{"formula": "BaAg2Al4", "sg": "#65", "xc": "r2SCAN meta-GGA", "remark": "metallic, and in good metals electrons carry most of the heat", "bulk over shear modulus": 3.03, "longitudinal sound speed [km/s]": 4.10, "transverse sound speed [km/s]": 1.96, "mean sound speed [km/s]": 2.21, "Debye temperature [K]": 237, "minimum lattice thermal conductivity [W/(m K)]": 0.58}
{"formula": "AgI3O8", "sg": "#30", "case": "oxygen self-interstitial (O_i)", "xc": "r2SCAN with HSE06 band edges", "zero phonon line (electron capture at charge -1) [eV]": 2.17, "emission peak if radiative (electron capture at charge -1) [eV]": 1.55, "emission width at 300 K (electron capture at charge -1) [eV]": 0.50}
{"formula": "D019 YAl3", "sg": "P63/mmc", "xc": "HISS", "density of states within about 0.2 eV of the Fermi level [states/eV per atom]": 0.271}
{"formula": "CsKMgPb", "sg": "#6", "xc": "HSE06 hybrid DFT", "calculated widest gap near the Fermi level [eV]": 0.236, "calculated gap between filled and empty levels [eV]": 0.236}
{"formula": "Zr6RhZn", "sg": "#148", "xc": "r2SCAN meta-GGA", "interband ε2 (3 eV)": 13, "interband ε2 (5 eV)": 8.5}
{"formula": "GaSe2", "sg": "#2", "xc": "r2SCAN+rVV10", "exfoliation energy [meV/Å²]": 19.3, "exfoliation energy [meV/atom]": 86, "layer ionisation energy [eV]": 4.88, "layer electron affinity [eV]": 3.80}
{"formula": "YUSi2O8", "sg": "I-4m2", "xc": "r2SCAN+U", "net moment [μB per atom]": 0.00}
{"formula": "BaMn(SO4)2", "sg": "#148", "xc": "r2SCAN+U", "bulk over shear modulus": 1.81, "longitudinal sound speed [km/s]": 4.97, "transverse sound speed [km/s]": 2.80, "mean sound speed [km/s]": 3.12, "Debye temperature [K]": 393, "minimum lattice thermal conductivity [W/(m K)]": 1.1}
{"formula": "NbP(101) (I41md) grown on GaSb(110) (F-43m)", "xc": "r2SCAN+rVV10", "remark": "this method failed a lab check: work of separation", "work of separation [J/m²]": 1.65}
{"formula": "NbB2(0001) (P6/mmm) grown on TiC(100) (Fm-3m), lattice match 2", "xc": "r2SCAN+rVV10", "work of separation [J/m²]": 4.32, "shortest distance across [Å]": 2.21, "contact potential [eV]": 0.0428}
{"formula": "CaBiO2Cl(010) slab", "sg": "#11", "case": "4.1-Å-thick slab", "xc": "DFT-LDA", "remark": "doubtful: it includes the strain energy of another functional's geometry", "surface energy [J/m²]": 0.63}
{"formula": "tin(II) oxide", "sg": "#29", "xc": "r2SCAN+rVV10", "volume [Å³ per atom]": 19.0, "experiment": "SnO (P4/nmm): volume 17.46 Å³/atom (diffraction)"}